At the hybrid DFT (HSE06) level, Ca4Zn (I4/mmm) (lattice fixed to that of Sr4Zn) (remark: without LO-TO splitting) shows a highest zone-center phonon of 122 cm-1. According to r²SCAN+rVV10, C6H15BaO13P3 (P-1) has a shear modulus of 10.9 GPa, a Young's modulus of 29.0 GPa, a Poisson ratio of 0.33, a density of 2.31 g/cm³, a hydrostatic bulk modulus of 26.7 GPa and a universal anisotropy index of 1.2. At the r²SCAN+rVV10 shifted to the HSE06 gap level, C12H18NiO4 (P-1) shows a refractive index at 589 nm (at 39° from c) of 1.53, a refractive index at 589 nm (nearly perpendicular to the ac plane) of 1.83 and a refractive index at 589 nm (at 40° from a) of 1.88. According to DFT (r2SCAN), Y3Ag5 (P-62m) has a states at the Fermi level per eV per atom of its element (Y 4d) of 1.03 and a states at the Fermi level per eV per atom of its element (Ag 4d) of 0.037. At the DFT (PBEsol) level, NpSbSe (P4/nmm) shows a bulk modulus of 79 GPa. According to r²SCAN+rVV10, C6H8Cl2CuN4 (P-1) has an energy above hull of 262 meV/atom, a cohesive energy of 4.47 eV/atom and a density of 2.07 g/cm³. According to r²SCAN+rVV10, Ba2CaTe3 (P-3m1) (calculated at 300 K) has a lattice thermal conductivity of 3.9 W/(m K), an isotopically pure lattice thermal conductivity of 4.0 W/(m K), a lattice thermal conductivity in 100 nm grains of 2.8 W/(m K), a lattice thermal diffusivity of 3.7 mm²/s, an isochoric heat capacity of 1.04 MJ/(m³ K) and a heat capacity weighted anharmonic linewidth percent of frequency of 1.4. According to DFT (PBEsol), NbIr3 (Pm-3m) has a volume of 15 Å³/atom. Experiment gives it a volume of 14.75 Å³/atom (diffraction). According to hybrid DFT (HSE06), AlIn2Se2P2 (C2/m) has a computed band gap of 0.0 eV. According to r²SCAN+rVV10, Ca4SnTe5 (I4/mmm) (calculated at 300 K) has a lattice thermal conductivity within one 100 nm grain (a) of 3.5 W/(m K), a lattice thermal conductivity within one 100 nm grain (b) of 3.5 W/(m K) and a lattice thermal conductivity within one 100 nm grain (c) of 1.5 W/(m K). At the DFT (r2SCAN) level, Mg3Pt2Ga (Fd-3m) shows a bulk modulus of 106 GPa. According to DFT (r2SCAN), AgAuO2 (I4_122) has a resistivity times mean free path along worst axis of 147 ×10⁻¹⁶ Ω m². According to r²SCAN+rVV10, Ag2SnTeSe2 (Cmc2_1) has a bulk over shear modulus of 4.35, a longitudinal sound speed of 3.24 km/s, a transverse sound speed of 1.36 km/s, a mean sound speed of 1.54 km/s, a Debye temperature of 149 K and a minimum lattice thermal conductivity of 0.35 W/(m K). According to DFT (r2SCAN), Mo2Ni9Zn (P4/mmm) has a site moments (Mo) of 0.42 μB. According to r²SCAN+rVV10, C12H14CdCl4N2 (P21/c) has a mean Bader basin volume (N) of 13.2 Å³, a mean Bader basin volume (H) of 4.7 Å³, a mean Bader basin volume (Cd) of 15.5 Å³, a mean Bader basin volume (C) of 11.0 Å³ and a mean Bader basin volume (Cl) of 30.9 Å³. At the r²SCAN + spin-orbit coupling level, ScAgGe (P-62m) (remark: The undoped crystal's own electrons and holes change the coefficient by 10 μV/K or more up to 10²⁰ per cm³ at 300 K, up to 10²¹ at 600 K and up to 10²¹ at 900 K, and the second set's often at heavier doping and lower temperature too. Those values, of which some even have their sign reversed, hang on the overlap, and on giving electrons and holes the same relaxation time. r2SCAN can close a real gap. HSE06 gives these bands no gap) shows a undoped conductivity over relaxation time (a, 300 K) of 18 ×10¹⁸ per Ω m s, a undoped conductivity over relaxation time (a, 600 K) of 21 ×10¹⁸ per Ω m s, a undoped conductivity over relaxation time (a, 900 K) of 25 ×10¹⁸ per Ω m s, a undoped conductivity over relaxation time (c, 300 K) of 70 ×10¹⁸ per Ω m s, a undoped conductivity over relaxation time (c, 600 K) of 75 ×10¹⁸ per Ω m s and a undoped conductivity over relaxation time (c, 900 K) of 83 ×10¹⁸ per Ω m s. At the DFT (r2SCAN) level, NdCrGe3 (P6_3/mmc) shows a mean Bader charge (Nd) of 1.56 e, a mean Bader charge (Cr) of 0.68 e and a mean Bader charge (Ge) of -0.75 e. According to DFT (r2SCAN), Sr3Ir4Ge4 (I-43m) has an elastic constant (C11) of 196 GPa, an elastic constant (C12) of 84.5 GPa and an elastic constant (C44) of 45.4 GPa. According to DFT (r2SCAN), Nb3Mn2Co7 (R-3m) has a volume of 13 Å³/atom. At the DFT (r2SCAN) level, Mo4Rh5Zn (P4/mmm) shows a unscreened plasma energy of free electrons of 6.49 eV, a least unscreened plasma energy over polarisations of 5.32 eV, a lowest plasmon of 10.34 eV, a plasmonic quality −ε1/ε2 at 633 nm of 0.07, a sunlight absorbed by an opaque piece of 32 % and a daylight through a 10 nm film of 10 %. According to r²SCAN+rVV10, C7H3NF2 (P-1) has an electron effective mass of 3.20 m_e. According to DFT (r2SCAN), TaNbFe4 (F-43m) has a states at the Fermi level of 1.04 per eV per atom. At the PET-OMAD-S (machine-learned potential) level, CdZn2STe2(100) (I-4m2) (8.4 Å thick film) shows a surface energy of 0.3 J/m2. According to r²SCAN+U, FeUO4 (Pca21) has a magnetic moment of 0.0 μB/atom.